First-principles data

compound	space group	system	method	calculated band gap [eV]	observed
RuTe2	Pa-3	-	DFT-HSE06	0.74	band gap 0.39 eV (single crystal, optical absorption)
Sr5N2Se2	C2/m	(001)-plane biaxial strain: +3%	DFT-HSE06	1.51	-
K2MoOS3	Pnma	-	DFT-HSE06	2.45	-
NaSbSe2	R-3m	-	DD-RSH-CAM with spin-orbit coupling	1.14	NaSbSe2 (Fm-3m): band gap 1.3 eV (298 K, approximate)
AuSnTe	P3m1	-	r²SCAN+rVV10	0.00	-
In2TeS2	I41md	-	DFT-HSE06	2.51	-
CaPd2GeSi	P4/nmm	-	DFT-r2SCAN	0.00	-
ordered ZrS1.25Se0.5Te0.25	P3m1	-	rev-vdW-DF2	0.00	-
Hg2As3Cl	C2/c	-	DFT-HSE06	1.54	-
ordered Si0.5Ge0.5	P21	4:4 superlattice	DFT-HSE06	1.46	Si0.5Ge0.5 (alloy, amorphous): optical gap 1.45 eV (film, hydrogenated a-Si,Ge:H, about 50 at.% Ge, glow discharge, Tauc plot)
Li2MnGaN4	I-4	-	r²SCANh	0.82	-
RhF3	C2/c	-	DFT-HSE06	2.36	-